Computed values

## In2GeTe4 (I-42m)
r2SCAN+SOC results
remark: The undoped crystal's own electrons and holes change the coefficient by 10 μV/K or more up to 10¹⁹ per cm³ at 300 K, up to 10²⁰ at 600 K and up to 10²⁰ at 900 K, and the second set's often at heavier doping and lower temperature too. Those values, of which some even have their sign reversed, hang on the gap, and on giving electrons and holes the same relaxation time. r2SCAN usually makes a gap too narrow. HSE06 gives these bands a gap of 0.29 eV
intrinsic thermopower at 300 K with a scattering rate proportional to the density of states: -101 μV K⁻¹
intrinsic thermopower at 600 K with a scattering rate proportional to the density of states: -96 μV K⁻¹
intrinsic thermopower at 900 K with a scattering rate proportional to the density of states: -80 μV K⁻¹

## Mg2ZrTaN4 (P2/m, #10)
r²SCAN results
C46: -16.0 GPa

## Li2PbO3 (Cmc21)
MACE-MPA-0 (machine-learned potential) results
formation enthalpy: -1.54 eV atom⁻¹

## Nb6Mo5Ru (Immm, #71)
r²SCAN results
product of resistivity and electron mean free path along the least favourable axis: 10.2 ×10⁻¹⁶ Ω m²

## L12 Fe3Pt (Pm-3m, #221)
r²SCAN results
bare Drude plasma energy: 6.14 eV
Q_LSP (−ε′/ε″) at 633 nm: 0.27
solar absorptance of an opaque sample: 35 %
daylight transmission at 10 nm thickness: 23 %
mean imaginary dielectric constant ε₂ due to interband transitions at wavelengths of 800 to 2500 nm: 38

## Al2O3-HfO2-SiO2-Y2O3 glass (37.7 mol% HfO2, 17.4 mol% SiO2 and 5.8 mol% Y2O3, balance Al2O3)
r2SCAN+rVV10 results
remark: a learned potential made the glass
harmonic cV at 100 K: 0.160 J/g·K
harmonic cV at 150 K: 0.259 J/g·K
harmonic cV at 200 K: 0.343 J/g·K
harmonic cV at 250 K: 0.411 J/g·K
harmonic cV at 300 K: 0.463 J/g·K
harmonic cV at 400 K: 0.535 J/g·K

## Cu2Al (P-3m1)
r²SCAN results
bare Drude plasma energy: 8.13 eV
minimum unscreened plasma energy over polarizations: 7.52 eV
lowest plasmon energy ħω_pl: 15.98 eV
Q_LSP (−ε′/ε″) at 633 nm: 0.01
solar absorptance of an opaque sample: 29 %
daylight transmission at 10 nm thickness: 29 %

## BaSrPd (C2/m, #12)
r2SCAN+rVV10 results
formation enthalpy: -0.39 eV atom⁻¹

## Sr4GaBi (C2/c, #15)
r²SCAN results
magnetization M: 0.17 μB per atom

## BiMnO4 (I4_1/a, #88)
r2SCAN+U results
calculated band-gap energy: 1.15 eV

## Ba2Ag3InSn4 (P-4m2, #115)
r²SCAN results
mean atomic volume: 27.5 Å³/atom

## hexagonal Ge2Sb2Te5 (P-3m1)
r2SCAN+rVV10 results
C11: 89.8 GPa
C12: 18.4 GPa
C13: 21.2 GPa
C33: 45.1 GPa
C44: 27.4 GPa
C14: -12.5 GPa

## SrIrSi3 (I4mm, #107)
r²SCAN results
product of resistivity and electron mean free path along the least favourable axis: 19.6 ×10⁻¹⁶ Ω m²

## Ba3SrO4 (Cmmm, #65), (010)-oriented surface, Ba2O2 termination above BaSrO2, from the bulk band edges
r²SCAN results
VBM depth below vacuum: 2.82 eV

## Ti3S4Te2 (P-3m1, #164), (0001)-plane biaxial strain: -1.5%
r2SCAN+D3(BJ) results
a-axis length: 3.457 Å
c: 18.40 Å
crystallographic density Dx: 4.595 g cm⁻³
mean nearest-neighbour (NN) spacing: 2.482 Å
minimum first-shell distance around Ti: 2.376 Å
longest Ti–X distance (X = first-shell neighbor): 2.433 Å

## Cs6Au2HCl3 (C2/m, #12)
r2SCAN+SOC results
hole-band spin splitting: 0.00 meV
linear-in-k valence-band spin-splitting parameter: 0.00 eV Å
conduction band spin-splitting energy: 0.00 meV
k-linear conduction-band spin-splitting coefficient: 0.00 eV Å

## CaHPO3·H2O (P2_1/c, #14)
r2SCAN+rVV10 results
C11: 57.4 GPa
C12: 24.8 GPa
C13: 43.8 GPa
C22: 115 GPa
C23: 34.5 GPa
C33: 108 GPa

## PbSc2Te3Se (R3m, #160)
r²SCAN results
magnetization M: 0.00 μB per atom

## W50B37Si8Ta5 glass
r²SCAN results
remark: a learned potential made the glass; this method failed its lab check
thermal conductivity at 300 K: 4.64 W/m-K
κe at 300 K: 4.16 W/m-K
vibrational contribution to the thermal conductivity at 300 K: 0.48 W/m-K

## CaY2F8 (C2/m, #12)
r²SCAN results
remark: elastically unstable
C44: 10.4 GPa
C55: 36.4 GPa
C66: -12.4 GPa
C15: -1.2 GPa
C25: -1.0 GPa
C35: -12.4 GPa

## HfAl (P4/mmm, #123)
r²SCAN results
formation enthalpy: -0.39 eV atom⁻¹
experiment: HfAl (Cmcm): formation enthalpy -79.79 kJ/mol, or -0.4135 eV/atom (direct synthesis calorimetry)

## Fe2Ti2O7 (C2/m)
r2SCAN+U results
largest site-resolved magnetic moment: 3.94 Bohr magnetons
Js: 0.00 T
E(lowest non-FM order) − E(FM): -49 meV per magnetic atom

## SrPtGeO5 (C2/c, #15), holes
HSE06+SOC results
Seebeck coefficient (1e+18 cm⁻³ doping, 300 K): 733 μV K⁻¹
Seebeck coefficient (1e+19 cm⁻³ doping, 300 K): 535 μV K⁻¹
Seebeck coefficient (1e+20 cm⁻³ doping, 300 K): 337 μV K⁻¹
Seebeck coefficient (1e+21 cm⁻³ doping, 300 K): 138 μV K⁻¹

## UBrCl2 (Cmcm)
HSE06 results
calculated band-gap energy: 2.41 eV

## skutterudite-type NiSb3
r²SCAN results
N(EF): 0.63 per eV per atom

## La5P4As (Immm, #71), (001)-oriented surface, 10.6 Å slab
HSE06 results
calculated band-gap energy: 0.00 eV

## TiSn3Se8 (P2/m)
rVV10 results
mean atomic volume: 26.0 Å³/atom

## NbIrGa (P-62m, #189)
r²SCAN results
Vzz at the Nb nucleus: 6.88 ×10²¹ V/m²
quadrupole asymmetry parameter for niobium: 0.54
magnitude of the Nb quadrupole coupling constant: 53.2 MHz
frequency of the uppermost Nb NQR line: 8.66 MHz
Vzz at the Ga nucleus: 6.74 ×10²¹ V/m²
quadrupole asymmetry parameter for gallium: 0.26

## BaAu2Te2 (I4_1/amd, #141), holes
r2SCAN+SOC results
Seebeck coefficient (1e+18 cm⁻³ doping, 900 K): 644 μV K⁻¹
Seebeck coefficient (1e+19 cm⁻³ doping, 900 K): 452 μV K⁻¹
Seebeck coefficient (1e+20 cm⁻³ doping, 900 K): 260 μV K⁻¹
Seebeck coefficient (1e+21 cm⁻³ doping, 900 K): 96 μV K⁻¹

## InMoO4 (Cmmm, #65)
r2SCAN+U results
opposite-spin valence band edge below the VBM: 0.98 eV
opposite-spin conduction band edge above the CBM: 0.55 eV

## Rb2TeI2Br4 (I4/m, #87)
HSE06 results
calculated smallest valence-to-conduction band separation at the same k-point: 2.64 eV
calculated SOC-corrected band gap: 2.09 eV
calculated smallest same-k valence-to-conduction gap with SOC: 2.45 eV

## stannite Cu2CdGeSe4, Ge antisite on the Cu site
r2SCAN with HSE06 band edges results
remark: further charges may be stable
E(+3/+2) - E_VBM: 0.02 eV
E_CBM - E(+3/+2): 0.83 eV
E(+2/+1) - E_VBM: 0.21 eV
E_CBM - E(+2/+1): 0.64 eV
E(+1/0) - E_VBM: 0.84 eV
E_CBM - E(+1/0): 0.01 eV